Simulation summary

| Formula | Symmetry | System | Method | Result | measured |
|---|---|---|---|---|---|
| TaNbC | P3m1, trigonal | - | DFT-r2SCAN | C33 491.1 GPa; C44 115.2 GPa; directionally averaged bare plasma frequency 3.373 eV; ω_p (basal plane) 3.244 eV; intraband plasma energy for polarisation parallel to the c axis 3.617 eV; product of resistivity and electron mean free path, averaged over directions 24.02 10⁻¹⁶ Ω m² | - |
| MgB2C2 | P-3m1, trigonal | - | DFT-PBEsol | C33 330.0 GPa; C44 116.5 GPa; Hill-averaged Poisson ratio 0.188; longitudinal wave speed c_L in a polycrystal 12.27 km/s; v_t (polycrystal) 7.602 km/s; elastic Debye temperature θ_D 1284 K | - |
| ScInN2 | P-4m2 | +2% biaxial strain in the (001) plane | DFT-PBEsol | C33 138.5 GPa; C44 63.36 GPa; ΔE vs. the undeformed cell 4.171 meV per atom; mean in-plane stress (negative in compression) 2.260 GPa; Hill-averaged Poisson ratio 0.352; longitudinal wave speed c_L in a polycrystal 6.045 km/s | - |
| TiMoC | I41md, tetragonal | - | DFT-PBEsol | C33 290.4 GPa; C44 98.78 GPa; directionally averaged bare plasma frequency 3.011 eV; ω_p (basal plane) 3.274 eV; intraband plasma energy for polarisation parallel to the c axis 2.400 eV; product of resistivity and electron mean free path, averaged over directions 13.75 10⁻¹⁶ Ω m² | - |
| rutile GeO2 | P42/mnm | started as rutile | DFT-PBEsol | C33 534.5 GPa; C44 141.0 GPa; Hill-averaged Poisson ratio 0.260; longitudinal wave speed c_L in a polycrystal 8.113 km/s; v_t (polycrystal) 4.623 km/s; elastic Debye temperature θ_D 723.8 K | C33 = 599.4 GPa (single crystal, ultrasonics), C44 = 161.5 GPa (rutile structure, 298 K), Poisson's ratio = 0.256 (rutile, 293 K, Hill average of single-crystal elastic constants, ultrasonic pulse), longitudinal speed of sound = 8.56 km/s (rutile, 298 K), transverse speed of sound = 4.9 km/s (rutile, 298 K), Debye temperature = 870 K (tetragonal) |
| Ba2SnZrO6 | P4/mmm, tetragonal | - | DFT-r2SCAN | C33 309.0 GPa; C44 96.47 GPa | - |
| CaCu5 | P6/mmm | - | DFT-PBEsol | C33 201.8 GPa; C44 50.91 GPa; Hill-averaged Poisson ratio 0.309; longitudinal wave speed c_L in a polycrystal 4.952 km/s; v_t (polycrystal) 2.602 km/s; elastic Debye temperature θ_D 354.8 K | - |
| ScAlAs2 | P3m1, trigonal | - | DFT-PBEsol | C33 92.58 GPa; C44 6.75 GPa; Hill-averaged Poisson ratio 0.406; longitudinal wave speed c_L in a polycrystal 4.681 km/s; v_t (polycrystal) 1.863 km/s; elastic Debye temperature θ_D 213.8 K | - |
| HfZr3N4 | P-6m2 | - | DFT-r2SCAN | C33 552.2 GPa; C44 122.0 GPa; Hill-averaged Poisson ratio 0.247; longitudinal wave speed c_L in a polycrystal 7.352 km/s; v_t (polycrystal) 4.264 km/s; elastic Debye temperature θ_D 616.3 K | - |
| MgGeN2 | P3m1 | -1.5% biaxial strain in the (0001) plane | DFT-PBEsol | C33 301.8 GPa; C44 50.26 GPa; ΔE vs. the undeformed cell 5.789 meV per atom; mean in-plane stress (negative in compression) -5.060 GPa; Hill-averaged Poisson ratio 0.294; longitudinal wave speed c_L in a polycrystal 7.493 km/s | - |
| ZrNb2CN2 | I4/mmm, tetragonal | - | DFT-PBEsol | C33 685.4 GPa; C44 116.5 GPa; directionally averaged bare plasma frequency 7.396 eV; ω_p (basal plane) 8.383 eV; intraband plasma energy for polarisation parallel to the c axis 4.852 eV; product of resistivity and electron mean free path, averaged over directions 7.265 10⁻¹⁶ Ω m² | - |
| wurtzite magnesium sulfide | P63mc, hexagonal | - | DFT-PBEsol | C33 77.27 GPa; C44 17.62 GPa; Hill-averaged Poisson ratio 0.362; longitudinal wave speed c_L in a polycrystal 6.269 km/s; v_t (polycrystal) 2.917 km/s; elastic Debye temperature θ_D 346.3 K | - |
| TiWN | P4/nmm, tetragonal | - | DFT-PBEsol | C33 341.4 GPa; C44 75.23 GPa; directionally averaged bare plasma frequency 5.255 eV; ω_p (basal plane) 6.221 eV; intraband plasma energy for polarisation parallel to the c axis 2.329 eV; product of resistivity and electron mean free path, averaged over directions 7.821 10⁻¹⁶ Ω m² | - |
| InAlN2 | R-3m | +1% biaxial strain in the (0001) plane | DFT-PBEsol | C33 445.8 GPa; C44 118.6 GPa; ΔE vs. the undeformed cell 3.136 meV per atom; mean in-plane stress (negative in compression) 4.841 GPa; Hill-averaged Poisson ratio 0.237; longitudinal wave speed c_L in a polycrystal 7.452 km/s | - |
| WHfN2 | P-6m2 | - | DFT-r2SCAN | C33 633.0 GPa; C44 193.9 GPa; Hill-averaged Poisson ratio 0.228; longitudinal wave speed c_L in a polycrystal 6.328 km/s; v_t (polycrystal) 3.755 km/s; elastic Debye temperature θ_D 557.4 K | - |
| anatase hafnium oxide | - | - | DFT-PBEsol | C33 233.6 GPa; C44 28.00 GPa; v_t (polycrystal) 2.430 km/s; elastic Debye temperature θ_D 341.0 K | HfO2 (P21/c): Debye temperature = 484 K (polycrystal, from elastic constants, from sonic-resonance elastic moduli) |
| CaCd2P2 | P-3m1, trigonal | - | DFT-PBEsol | C33 98.41 GPa; C44 34.40 GPa; Hill-averaged Poisson ratio 0.252; longitudinal wave speed c_L in a polycrystal 4.781 km/s; v_t (polycrystal) 2.755 km/s; elastic Debye temperature θ_D 326.5 K | - |
| SnSi5 | I-4m2, tetragonal | - | DFT-PBEsol | C33 133.3 GPa; C44 60.46 GPa; Hill-averaged Poisson ratio 0.242; calculated Vickers hardness (empirical relation) 7.699 GPa; longitudinal wave speed c_L in a polycrystal 6.803 km/s; v_t (polycrystal) 3.970 km/s | - |
| sodium bifluoride | R-3m, rhombohedral | - | DFT-PBE | C33 90.43 GPa; C44 6.47 GPa; Hill-averaged Poisson ratio 0.344; longitudinal wave speed c_L in a polycrystal 4.746 km/s; v_t (polycrystal) 2.313 km/s; elastic Debye temperature θ_D 332.5 K | - |
| xenotime-type lutetium arsenate | - | - | DFT-PBEsol | C33 340.4 GPa; C44 69.12 GPa; Hill-averaged Poisson ratio 0.309; longitudinal wave speed c_L in a polycrystal 5.818 km/s; v_t (polycrystal) 3.058 km/s; elastic Debye temperature θ_D 436.8 K | - |
| TiNbC2 | I41/amd | - | DFT-PBEsol | C33 648.2 GPa; C44 191.8 GPa; Hill-averaged Poisson ratio 0.202; longitudinal wave speed c_L in a polycrystal 9.516 km/s; v_t (polycrystal) 5.816 km/s; elastic Debye temperature θ_D 873.7 K | - |
| BAlP2 | P-4m2, tetragonal | - | DFT-PBEsol | C33 237.7 GPa; C44 87.86 GPa; Hill-averaged Poisson ratio 0.234; calculated Vickers hardness (empirical relation) 11.30 GPa; longitudinal wave speed c_L in a polycrystal 9.036 km/s; v_t (polycrystal) 5.324 km/s | - |
| LiYSe2 | R-3m, rhombohedral | - | DFT-PBEsol | C33 68.79 GPa; C44 22.08 GPa; Hill-averaged Poisson ratio 0.243; longitudinal wave speed c_L in a polycrystal 4.191 km/s; v_t (polycrystal) 2.442 km/s; elastic Debye temperature θ_D 286.8 K | - |
| lanthanum bromide | P63/m, hexagonal | lattice fixed to that of LaCl3 | DFT-PBE | C33 90.17 GPa; C44 38.18 GPa; Hill-averaged Poisson ratio 0.334; longitudinal wave speed c_L in a polycrystal 3.879 km/s; v_t (polycrystal) 1.935 km/s; elastic Debye temperature θ_D 214.3 K | - |